Calculations on Mg5Ni2O8 (space group P-3m1) with r2SCAN yield a maximum magnetic moment on an individual atom of 1.72 μB, a magnetization of 0.00 T and a min(E_non-FM) − E_FM of -100 meV per magnetic atom.
Calculations on CaY3Ti4O12 (space group Pm) with r2SCAN yield a formation energy per atom of -3.5 eV per atom.
Calculations on KGaSn2F8 (space group P-1) with r2SCAN yield a theoretical smallest valence-to-conduction band separation at the same k-point of 4.19 eV and a theoretical band gap with SOC of 4.07 eV.
With r2SCAN, we obtain for Y2Pt6Ga (space group C2/m) an yttrium electric field gradient (V_zz) of 3.30 ×10²¹ V/m², an Y quadrupolar asymmetry parameter η_Q of 0.09, a gallium electric field gradient (V_zz) of -8.46 ×10²¹ V/m², a Ga quadrupolar asymmetry parameter η_Q of 0.16, a magnitude of the Ga quadrupole coupling constant of 35.0 MHz and a highest-frequency Ga NQR line of 17.6 MHz.
Calculations on Ba5Nb2O9(O2) (space group C2/c) with r2SCAN yield an E_above_hull of 0.0 meV per atom, a cohesive energy of the solid of 5.99 eV per atom and a D_calc of 5.97 g cm⁻³.
With mBEEF, we obtain for TiP-type HfAs (+3% equibiaxial strain in (0001), other strain components zero) a theoretical bandgap of 0.0 eV.
With r²SCAN+rVV10, we obtain for R-3m YOF(0001) on Fm-3m TaC(100) (remark: this method missed its lab check) an optical dielectric constant of the film along the surface normal of 3.11.
Calculations on CTe2 (space group Ibam) (at 6 GPa) with r²SCAN+D3(BJ) yield a volume per atom of 21 A^3/atom.
With PBEsol, we obtain for Ta2V2GeSi (space group P4mm) a theoretical bandgap of 0.0 eV.
Calculations on V2ReS4Se2 (space group P3m1) (on the lattice of Ta2ReS4Se2) with optB88-vdW yield an electronic density of states near the Fermi level (within about 0.2 eV) of 0.734 states/eV per atom, a near-E_F spin polarization of -36.31 % and a highest spin magnetic moment among all atomic sites of 0.858 μB.
Calculations on Li3MnRuO6 (space group C2) with r²SCAN+U yield a magnitude of the Ru quadrupole coupling constant of 38.3 MHz and a highest-frequency Ru NQR line of 11.2 MHz.
Calculations on Co0.65Fe0.15B0.13Ta0.07 metallic glass with r2SCAN (remark: a learned potential made the glass) yield a material density of 9.351 g cm⁻³, a ⟨CN⟩ of 12.455, a mean nearest-neighbour bond distance of 2.487 Å and a formation energy E_f of 0.026 eV per atom.
With r²SCAN+rVV10, we obtain for C8H8K2O8Zn (space group C2/c) an elastic tensor component C46 of -3.8 GPa.
Calculations on AuSc5Se4 (space group I4/m) with r2SCAN yield a modulus of elasticity in shear of 47.5 GPa, a modulus of elasticity of 120 GPa, a lateral contraction ratio ν of 0.26, a D_calc of 5.91 g cm⁻³, a bulk modulus −V(∂P/∂V) of 82.6 GPa and a universal anisotropy index (5G_V/G_R + K_V/K_R − 6) of 0.80.
Calculations on DyPdGa (space group Pnma) with r2SCAN yield a formation energy per atom of -1.0 eV per atom.
Calculations on trigonal SiO2(10-10)/NaAlF4(010) with r²SCAN+rVV10 yield a smallest cross-interface atomic separation of 1.72 Å.
Calculations on LaAuOS (space group Cmme) with MACE-MPA-0 (machine-learned potential) yield a frequency of the lowest Γ-point optical mode (negative values denote imaginary frequencies) of 41.15 cm^-1.
Calculations on Mg2CdTeO6 (space group R3) with r2SCAN yield a volume per atom of 11 A^3/atom.
Calculations on a neutral Hf_Sb center in half-Heusler HfRuSb (24-atom simulation cell, with respect to the elemental phases) with r2SCAN yield an E_f of 0.4 eV.
With r²SCAN+rVV10, we obtain for C10H16Br6In2P2 (space group Pm) a volume per atom of 16 A^3/atom. In experiments on it, the volume is 16.33 Å³/atom (120 K, diffraction).
Calculations on Hf2CoIr (space group Fm-3m) with r2SCAN yield a modulus of elasticity in shear of 72.6 GPa, a modulus of elasticity of 193 GPa, a lateral contraction ratio ν of 0.33, a D_calc of 15 g cm⁻³, a bulk modulus −V(∂P/∂V) of 185 GPa and a universal anisotropy index (5G_V/G_R + K_V/K_R − 6) of 0.14.
With r²SCAN+rVV10, we obtain for PbTb5Te5 (space group C2/m) a D_calc of 7.75 g cm⁻³, a decomposition energy ΔE_d (compound minus competing phases) of -12 meV per atom and a DOS at E_F of 0.21 per eV per atom.
With r2SCAN, we obtain for Na2Ba2B10O17(OH)2 (space group C2) (temperature: 600 K) a κ_lat of 1.6 W/m·K, a lattice thermal conductivity κ_pure of isotopically pure material of 1.6 W/m·K, a κ_L at 100 nm grain size of 1.6 W/m·K, a lattice heat diffusivity of 0.51 mm²/s, a C_V per unit volume of 3.22 MJ/(m³ K) and a heat-capacity-weighted anharmonic linewidth (% of frequency) of 6.4.
With r2SCAN, we obtain for Ba2Ir4Sn3Sb (space group P-4m2) a color coordinate L* of 76, a color coordinate a* of 1, a CIELAB b* (+ yellow, − blue) of 5 and a CIELAB chroma C* of 5.
With r²SCAN with HSE06 band edges, we obtain for a Mn_Ga center in wurtz-stannite AgCd2GaS4 (in the growth regime where the defect forms most readily) a defect formation energy of the -1 charge state for E_F at the valence band edge of 1.54 eV.
Calculations on TlAgBaF6 (space group P312) with r2SCAN yield a mean Tl Bader volume of 15.0 Å^3, a mean Ag Bader volume of 20.6 Å^3, a mean Ba Bader volume of 27.1 Å^3 and a mean F Bader volume of 17.5 Å^3.
Calculations on CaPt2Al (space group Pmmn) with r2SCAN yield an elastic tensor component C11 of 169 GPa, an elastic tensor component C12 of 52.0 GPa, an elastic tensor component C13 of 43.5 GPa, an elastic tensor component C22 of 107 GPa, an elastic tensor component C23 of 50.3 GPa and an elastic tensor component C33 of 92.8 GPa.
With r2SCAN, we obtain for CuNbO3 (space group R-3c) a conduction-band effective mass of 0.60 mₑ.
Calculations on a neutral C_i center in Nb3W5 (space group Im-3m) (simulation box of 32 atoms) with OFR2 yield an electronic density of states near the Fermi level (within about 0.4 eV) of 0.498 states/eV per atom.
With r2SCAN, we obtain for monoclinic AlNbO4 (space group C2/m) a phonon free energy F_ph(50 K) of 80 meV per atom, a phonon free energy F_ph(100 K) of 79 meV per atom, a phonon free energy F_ph(200 K) of 73 meV per atom, a phonon free energy F_ph(298 K) of 61 meV per atom, a phonon free energy F_ph(600 K) of -11 meV per atom and a phonon free energy F_ph(1000 K) of -159 meV per atom.
With PET-OMAD-S (machine-learned potential), we obtain for Ga2SbS4 (space group I4/m) a formation energy per atom of -0.5 eV per atom.
With r²SCAN+rVV10, we obtain for C16H18ClN3O2 (space group P-1) a closest H–O contact distance of 0.97 Å, a closest H–N contact distance of 1.03 Å, a closest C–H contact distance of 1.08 Å, a nearest-neighbour spacing d(N–N) of 1.33 Å, a closest C–N contact distance of 1.34 Å and a nearest-neighbour spacing d(C–C) of 1.37 Å.